First-principles data

The 189Os Mössbauer spectrum of Sc6OsZn5 [Cmmm] was studied in r2SCAN, where its Os isomer shift relative to a ¹⁸⁹Ir source equals -1.52 mm/s.

Within r2SCAN+SOC, monoclinic CuMg<sub>2</sub>InSe<sub>4</sub> [Cm] (remark: The undoped crystal's own electrons and holes change the coefficient by 10 μV/K or more up to 10¹⁸ per cm³ at 300 K, up to 10¹⁹ at 600 K and up to 10²⁰ at 900 K, and the second set's often at heavier doping and lower temperature too. Those values, of which some even have their sign reversed, hang on the gap, and on giving electrons and holes the same relaxation time. r2SCAN usually makes a gap too narrow. HSE06 gives these bands a gap of 1.02 eV) is found to have a zero-doping Seebeck coefficient at 300 K in the third most conductive principal direction of -446 uV/K, a zero-doping Seebeck coefficient at 600 K in the third most conductive principal direction of -237 uV/K and a zero-doping Seebeck coefficient at 900 K in the third most conductive principal direction of -172 uV/K.

Within r2SCAN+rVV10, monoclinic Y<sub>3</sub>CuTe<sub>2</sub> [C2/m] is found to have an absorption cross section per unit volume of a small sphere in water from 400 to 700 nm of 16 μm²/μm³ and an absorption cross section per unit volume of a small sphere in water from 700 to 1350 nm of 14 μm²/μm³.

Electrons in CoAsS [Pmn21] was studied in HSE06+SOC, where its S at carrier concentration 1e+18 cm⁻³ and T = 600 K equals -626 uV/K, its S at carrier concentration 1e+19 cm⁻³ and T = 600 K equals -433 uV/K, its S at carrier concentration 1e+20 cm⁻³ and T = 600 K equals -253 uV/K and its S at carrier concentration 1e+21 cm⁻³ and T = 600 K equals -136 uV/K.

tetragonal YZrIn [I4mm] was studied in PBEsol+SOC, where its N(E) within ~0.2 eV of E<sub>F</sub> equals 0.809 states/eV per atom and its average v<sub>F</sub> equals 3.344 10⁵ m/s.

Within r2SCAN, rhombohedral zinc selenide (ZnSe) [R3m] (temperature: 300 K) is found to have a 50% quantile of the κ<sub>L</sub>-weighted phonon frequency distribution for a 100 nm grain size of 68 cm⁻¹ and a 90% quantile of the κ<sub>L</sub>-weighted phonon frequency distribution for a 100 nm grain size of 130 cm⁻¹.

Measurements on SnTe (Fm-3m) find a shear modulus of 19.7 GPa (ultrasonic pulse echo), a Young's modulus of 51.2 GPa (ultrasonic pulse echo), a Poisson's ratio of 0.267 (isotropic average of measured elastic constants), a C11 of 112.5 GPa (298 K) and a C12 of 2.1 GPa (298 K). Within MS2, rock-salt tin telluride [Fm-3m] is found to have a G (polycrystalline average) of 29.3 GPa, a polycrystalline elastic modulus E of 72.0 GPa, a ν (polycrystalline) of 0.230, an elastic stiffness c11 of 132 GPa, an elastic stiffness c12 of 0.6 GPa and an elastic stiffness c13 of 0.6 GPa.

marcasite-type ruthenium diantimonide was studied in PET-OMAD-S (machine-learned potential), where its minimum optical phonon frequency ω<sub>min</sub> at the Γ point (imaginary modes negative) equals 84.22 cm⁻¹.

Within r2SCAN, Cu14AuGa [Amm2] is found to have a D(E<sub>F</sub>) of 0.30 per eV per atom.

The point defect S<sub>O</sub> in monoclinic Sr<sub>2</sub>Bi<sub>2</sub>O<sub>2</sub>S<sub>3</sub> [C2/m] was studied in r2SCAN with HSE06 band edges (remark: further charges may be stable), where its (2+/0) CTL below the CBM equals 1.73 eV, its (0/2-) CTL above the VBM equals 1.83 eV and its (0/2-) CTL below the CBM equals 0.25 eV.

orthorhombic YZrAg [Cmcm] was studied in r2SCAN, where its absorption cross section per unit volume of a small sphere in water from 400 to 700 nm equals 18 μm²/μm³ and its absorption cross section per unit volume of a small sphere in water from 700 to 1350 nm equals 5.4 μm²/μm³.

Within r2SCAN+rVV10 with HSE06 band edges, the point defect N<sub>Te</sub> in orthorhombic Cu<sub>2</sub>CdSnTe<sub>2</sub>S<sub>2</sub> [Fmm2] (optimal growth conditions for forming the defect) is found to have a formation energy (charge 0, Fermi level at VBM) of 2.96 eV and a formation energy (charge -1, Fermi level at VBM) of 2.99 eV.